We ran optB88-vdW on Hf$_{3}$Te$_{5}$Se (R3) and found that its minimum optical phonon frequency ω$_{min}$ at the Γ point (imaginary modes negative) is 55.93 cm⁻¹.
We ran PET-OMat-S (machine-learned potential) on MgCdHgS$_{3}$ (P3m1) and found that its minimum optical phonon frequency ω$_{min}$ at the Γ point (imaginary modes negative) is 29.64 cm⁻¹.
When Li2MoS4 (Fd-3m) is calculated with PET-OMAD-S (machine-learned potential), the minimum optical phonon frequency ω$_{min}$ at the Γ point (imaginary modes negative) is 91.81 cm⁻¹.
We ran DFT (LDA) on BaTiF$_{6}$ (Fm-3m) and found that its minimum optical phonon frequency ω$_{min}$ at the Γ point (imaginary modes negative) is -40.25 cm⁻¹.
When Cs$_{2}$KIrH$_{6}$ (Fm-3m) is calculated with vdW-DF2, the minimum optical phonon frequency ω$_{min}$ at the Γ point (imaginary modes negative) is 73.00 cm⁻¹.
When Nb2Mo2CN2 (Imm2) is calculated with DFT-PBEsol, the minimum optical phonon frequency ω$_{min}$ at the Γ point (imaginary modes negative) is -131.0 cm⁻¹.
When Cu$_{2}$CdSiSSe$_{3}$ (Cm) is calculated with DFT-PBEsol, the minimum optical phonon frequency ω$_{min}$ at the Γ point (imaginary modes negative) is 46.70 cm⁻¹.
When FrK$_{4}$Br$_{5}$ (Immm) (+3.6% uniaxial strain along [010]) is calculated with r2SCAN+D3(BJ), the minimum optical phonon frequency ω$_{min}$ at the Γ point (imaginary modes negative) is 23.98 cm⁻¹, the ε$_{∞}$ (isotropic average) is 2.464 and the isotropically averaged refractive index n(λ → ∞) is 1.570.
We ran DFT-PBEsol on SrZnAsF (P4/nmm) (remark: doubtful) and found that its minimum optical phonon frequency ω$_{min}$ at the Γ point (imaginary modes negative) is 74.52 cm⁻¹.
When TaRhNi (P6$_{3}$/mmc) is calculated with DFT (r2SCAN), the minimum optical phonon frequency ω$_{min}$ at the Γ point (imaginary modes negative) is 96.00 cm⁻¹.
We ran SevenNet-0 (machine-learned potential) on LaCuOTe (P4/nmm) (on the lattice of AcCuOTe) and found that its minimum optical phonon frequency ω$_{min}$ at the Γ point (imaginary modes negative) is -28.91 cm⁻¹.
We ran DFT-PBEsol on MgSnAsSb (R3m) and found that its minimum optical phonon frequency ω$_{min}$ at the Γ point (imaginary modes negative) is 42.58 cm⁻¹, its isotropic average of the lattice thermal conductivity tensor at room temperature is 8.202 W/m·K, its phonon thermal conductivity perpendicular to the c-axis at room temperature is 10.05 W/m·K, its c-axis component of the lattice thermal conductivity tensor at room temperature is 4.497 W/m·K and its directionally averaged lattice thermal conductivity at room temperature without isotope scattering is 8.392 W/m·K.
When Ta$_{4}$Cu (Fmmm) is calculated with hybrid DFT (HSE06), the minimum optical phonon frequency ω$_{min}$ at the Γ point (imaginary modes negative) is 39.60 cm⁻¹.
When chalcopyrite MgSiP$_{2}$ (+1% uniaxial strain along [100]) is calculated with DFT (r2SCAN), the minimum optical phonon frequency ω$_{min}$ at the Γ point (imaginary modes negative) is 134.0 cm⁻¹, the isotropic average of the lattice thermal conductivity tensor at room temperature is 25.94 W/m·K, the phonon thermal conductivity perpendicular to the c-axis at room temperature is 26.29 W/m·K, the c-axis component of the lattice thermal conductivity tensor at room temperature is 25.25 W/m·K and the directionally averaged lattice thermal conductivity at room temperature without isotope scattering is 26.55 W/m·K.
When ordered In$_{0.2}$Al$_{0.8}$Sb (I-4m2) (-2.4% biaxial strain in the (001) plane, other dimensions held) is calculated with DFT (r2SCAN), the minimum optical phonon frequency ω$_{min}$ at the Γ point (imaginary modes negative) is 39.71 cm⁻¹, the ε$_{∞}$ (isotropic average) is 10.57 and the isotropically averaged refractive index n(λ → ∞) is 3.251.
When Sr$_{2}$NiCuSb$_{2}$ (P-6m2) (+2.4% biaxial strain in the (0001) plane, other dimensions held) is calculated with hybrid DFT (HSE06), the minimum optical phonon frequency ω$_{min}$ at the Γ point (imaginary modes negative) is 57.47 cm⁻¹.
When Ga$_{2}$NAs (P-4m2) (+4.5% shear strain between [110] and [001]) is calculated with DFT (r2SCAN), the minimum optical phonon frequency ω$_{min}$ at the Γ point (imaginary modes negative) is 68.64 cm⁻¹.
When SnGe$_{3}$SeTe$_{3}$ (Pm) (-0.5% biaxial strain in the (001) plane) is calculated with rVV10, the minimum optical phonon frequency ω$_{min}$ at the Γ point (imaginary modes negative) is 17.17 cm⁻¹.
We ran DFT-PBEsol on HfFeIrIn (F-43m) (+2.4% biaxial strain in the (110) plane, other dimensions held) and found that its minimum optical phonon frequency ω$_{min}$ at the Γ point (imaginary modes negative) is 142.1 cm⁻¹.
When Hf$_{2}$GeN (P6$_{3}$/mmc) is calculated with DFT (r2SCAN), the minimum optical phonon frequency ω$_{min}$ at the Γ point (imaginary modes negative) is 64.41 cm⁻¹.
When V5Si (R-3m) is calculated with hybrid DFT (HSE06) (remark: doubtful: the cells may differ in a second way, such as a distortion that only some of them made, so their differences needn't come from the stated change), the minimum optical phonon frequency ω$_{min}$ at the Γ point (imaginary modes negative) is 73.82 cm⁻¹.
When 1:2 ordered perovskite Ba$_{3}$CaTa$_{2}$O$_{9}$ is calculated with hybrid DFT (HSE06), the minimum optical phonon frequency ω$_{min}$ at the Γ point (imaginary modes negative) is 57.81 cm⁻¹.
When In$_{4}$N$_{2}$PSb (P3m1) (-1% biaxial strain in the (0001) plane) is calculated with CHGNet 0.3.0 (machine-learned potential) (remark: doubtful: it relaxed to a cell whose proportions differ from the given one's by over 8%), the minimum optical phonon frequency ω$_{min}$ at the Γ point (imaginary modes negative) is 21.73 cm⁻¹.
When MgHg$_{2}$S$_{3}$ (Cmc2$_{1}$) is calculated with DFT-PBEsol, the minimum optical phonon frequency ω$_{min}$ at the Γ point (imaginary modes negative) is 26.96 cm⁻¹.
We ran SevenNet-0 (machine-learned potential) on Mg$_{2}$PtSn (P6$_{3}$/mmc) and found that its minimum optical phonon frequency ω$_{min}$ at the Γ point (imaginary modes negative) is 52.55 cm⁻¹.
When Sc$_{2}$O$_{3}$ (Pbcn) (on the lattice of In2O3) is calculated with DFT (r2SCAN), the minimum optical phonon frequency ω$_{min}$ at the Γ point (imaginary modes negative) is 109.0 cm⁻¹, the ε$_{∞}$ (isotropic average) is 4.577 and the isotropically averaged refractive index n(λ → ∞) is 2.139. Measurements on unstrained Sc2O3 (Ia-3) find an electronic permittivity of 3.96 (square of refractive index). Measurements on unstrained Sc2O3 (cubic, Ia-3) find a refractive index of 1.9943 (at 589 nm).
We ran SevenNet-0 (machine-learned potential) on LaTaN$_{2}$O (Ima2) (remark: doubtful) and found that its minimum optical phonon frequency ω$_{min}$ at the Γ point (imaginary modes negative) is 35.48 cm⁻¹.
We ran hybrid DFT (HSE06) on CsRbTe2 (Pmc21) (-1% biaxial strain in the (001) plane) and found that its minimum optical phonon frequency ω$_{min}$ at the Γ point (imaginary modes negative) is 26.77 cm⁻¹.
When InGeTe$_{2}$ (R-3m) (-1.5% biaxial strain in the (0001) plane) is calculated with hybrid DFT (HSE06), the minimum optical phonon frequency ω$_{min}$ at the Γ point (imaginary modes negative) is 53.36 cm⁻¹.
When HfNbRuZn (I4/mmm) is calculated with MACE-MPA-0 (machine-learned potential) (remark: doubtful: it relaxed to a cell whose proportions differ from the given one's by over 8%), the minimum optical phonon frequency ω$_{min}$ at the Γ point (imaginary modes negative) is 69.20 cm⁻¹.
We ran DFT (r2SCAN) on LuScZnIn (I4/mmm) (+1.5% biaxial strain in the (110) plane) and found that its minimum optical phonon frequency ω$_{min}$ at the Γ point (imaginary modes negative) is 66.81 cm⁻¹.
When stannite-type Cu$_{2}$ZnGeTe$_{4}$ is calculated with DFT (r2SCAN), the minimum optical phonon frequency ω$_{min}$ at the Γ point (imaginary modes negative) is 55.30 cm⁻¹, the isotropic average of the lattice thermal conductivity tensor at room temperature is 10.17 W/m·K, the phonon thermal conductivity perpendicular to the c-axis at room temperature is 10.73 W/m·K, the c-axis component of the lattice thermal conductivity tensor at room temperature is 9.045 W/m·K and the directionally averaged lattice thermal conductivity at room temperature without isotope scattering is 10.44 W/m·K. As measured, it has a thermal conductivity of 3.8 W/(m K) (295 K, less the electrons' part, room-temperature lattice conductivity).